First-principles data

| Compound | Space group | System | Method | V/N [A^3/atom] | experiment |
|---|---|---|---|---|---|
| CeK2O6U | Fm-3m | - | DFT (r2SCAN) | 16.2 | - |
| Au4Ti | I4/m | +3% strain applied along the [110] axis | HSE12 | 16.9 | - |
| 2H-Se2W | - | -3% strain applied along the [0001] axis | r²SCAN+rVV10 | 20.2 | unstrained Se2W (P63/mmc): volume = 20.26 Å³/atom (diffraction) |
| Mo2SbSe2 | P21/m | - | DFT (r2SCAN) | 20.3 | - |